First-principles data

Cr$_{3}$Ga (space group Pm-3n, cubic); LDA; average volume per atom: 11.3 Å³/atom [lab value: volume 12.58 Å³/atom (diffraction)]
Hf$_{3}$N$_{3}$SeCl (space group R-3m, rhombohedral); r2SCAN+rVV10; average volume per atom: 15.6 Å³/atom
BeP2O6 (space group C2221); r2SCAN+rVV10; average volume per atom: 13.5 Å³/atom [lab value: BeP2O6 (P21/c): volume 11.51 Å³/atom (diffraction)]
CoFe3O6 (space group P-1); r2SCAN+U; average volume per atom: 10.9 Å³/atom
CuMgAs (space group P4/nmm, tetragonal); revTPSS; average volume per atom: 16.7 Å³/atom [lab value: volume 16.31 Å³/atom (diffraction)]
ordered In$_{0.5}$Ga$_{0.5}$N (space group R-3m, rhombohedral); PBEsol; average volume per atom: 11.0 Å³/atom
Gd$_{2}$CuGa$_{3}$ (space group P6$_{3}$/mmc, hexagonal); PBE+U; average volume per atom: 19.5 Å³/atom
K$_{3}$BeH$_{5}$ (space group I4/mcm, tetragonal); r2SCAN+rVV10; average volume per atom: 15.5 Å³/atom
TiGa$_{3}$ (space group Pm-3m, cubic); r2SCAN; average volume per atom: 15.4 Å³/atom [lab value: TiGa3 (I4/mmm): volume 15.67 Å³/atom (diffraction)]
RbCdBr3 (space group I4/mcm); r2SCAN+rVV10; average volume per atom: 31.8 Å³/atom
PbSnSSe (space group R3m, rhombohedral); LDA; average volume per atom: 25.1 Å³/atom
LiNi3H4 (space group Pm-3n); r2SCAN; average volume per atom: 6.7 Å³/atom
cubic barium zirconium oxide (space group Pm-3m, cubic), started as Pm-3m; PBE; average volume per atom: 15.3 Å³/atom [lab value: volume 14.73 Å³/atom (diffraction)]
Ca2SnS4 (space group Pnma); r2SCANh; average volume per atom: 26.8 Å³/atom
Li$_{2}$AgSb (space group F-43m, cubic); PBE; average volume per atom: 18.4 Å³/atom [lab value: volume 17.83 Å³/atom (diffraction)]
TlBi$_{2}$F$_{7}$ (space group Cm, monoclinic); r2SCAN; average volume per atom: 16.6 Å³/atom
Zr3MoAl2N2 (space group P3m1); MACE-MPA-0 (machine-learned potential); average volume per atom: 15.7 Å³/atom
NaVO3 (space group R-3); r2SCAN; average volume per atom: 11.3 Å³/atom [lab value: NaVO3 (Cc): volume 13.74 Å³/atom (diffraction)]
TlTe2 (space group C2/c); r2SCAN+rVV10; average volume per atom: 36.8 Å³/atom
scandium carbodiimide (space group C2/m, monoclinic); r2SCAN+D4; average volume per atom: 13.3 Å³/atom
TbScP$_{2}$ (space group R-3m, rhombohedral); r2SCAN; average volume per atom: 20.9 Å³/atom
ThAu$_{2}$ (space group P6/mmm, hexagonal); r2SCAN; average volume per atom: 22.7 Å³/atom [lab value: volume 22.06 Å³/atom (diffraction)]
dimanganese silicate (space group I-42d, tetragonal); r2SCAN+U; average volume per atom: 12.3 Å³/atom [lab value: Mn2SiO4 (Pnma): volume 11.62 Å³/atom (diffraction)]
rock-salt ScN (space group Fm-3m); PET-OMAD-S (machine-learned potential); average volume per atom: 11.1 Å³/atom [lab value: volume 10.94 Å³/atom (diffraction)]